{"formula": "AgCd2InS4", "sg": "I-42m", "case": "Y incorporated on the Cd sublattice", "xc": "HSE06", "transition level ε(0/+) measured from the VBM [eV]": 1.74, "transition level ε(0/+) measured down from the CBM [eV]": 0.03}
{"formula": "CdBiP", "sg": "I2_12_12_1", "xc": "PET-OMAD-S (machine-learned potential)", "remark": "without LO-TO splitting", "maximum zone-center phonon frequency (no LO-TO splitting) [cm⁻¹]": 309}
{"formula": "Sc0.875Mo0.125N", "sg": "Fm-3m", "case": "random-alloy phase", "xc": "r2SCAN", "cell volume per atom [Å3/atom]": 11.1}
{"formula": "Ag8PbCd3Si4Te8Se8", "sg": "C2", "xc": "G0W0 with spin-orbit coupling", "calculated energy gap [eV]": 1.49}
{"formula": "RhCuGe", "sg": "P4/nmm", "xc": "r2SCAN", "real part of the relative permittivity at 633 nm": 5.7, "Im(ε) at 633 nm": 28}
{"formula": "a-(Ta2O5)0.385(TiO2)0.462(Bi2O3)0.154", "xc": "r2SCAN+rVV10", "remark": "a learned potential made the glass", "average Bi Born effective charge Z* [e]": 4.63, "average O Born effective charge Z* [e]": -2.63, "average Ta Born effective charge Z* [e]": 6.41, "average Ti Born effective charge Z* [e]": 5.16}
{"formula": "C9H12INO3", "sg": "P2_1", "xc": "r2SCAN+rVV10", "electric field gradient Vzz at N [×10²¹ V/m²]": 2.67, "EFG asymmetry (N)": 0.31, "unsigned quadrupole coupling constant (QCC) of N [MHz]": 1.32, "max. NQR freq. (N) [MHz]": 1.09, "electric field gradient Vzz at I [×10²¹ V/m²]": 106, "EFG asymmetry (I)": 0.09}
{"formula": "SrO2", "sg": "Cmcm", "case": "-1% biaxial strain in the (001) plane", "xc": "r2SCAN+D3(BJ)", "remark": "without LO-TO splitting", "maximum zone-center phonon frequency (no LO-TO splitting) [cm⁻¹]": 900, "experiment": "unstrained SrO2 (I4/mmm): highest zone-centre phonon = 865 cm⁻¹ (powder, Raman)"}
{"formula": "cubic CdSe (110) with a rhombohedral RbYS2 (10-14) overlayer", "xc": "r2SCAN+rVV10", "ideal work of separation [J/m^2]": 0.504, "minimum distance across the interface d_min [Å]": 2.57, "interface dipole barrier [eV]": -1.10}
{"formula": "Mg14CuGa", "sg": "P-6m2", "xc": "r2SCAN", "formation energy [eV per atom]": 0.01}
{"formula": "K3NaPt2O6", "sg": "C2/m", "xc": "r2SCAN", "electric field gradient Vzz at Na [×10²¹ V/m²]": 1.67, "EFG asymmetry (Na)": 0.10, "unsigned quadrupole coupling constant (QCC) of Na [MHz]": 4.20, "max. NQR freq. (Na) [MHz]": 2.10}
{"formula": "Li2PbCl4", "sg": "I-42d", "xc": "r2SCAN", "calculated energy gap [eV]": 3.76}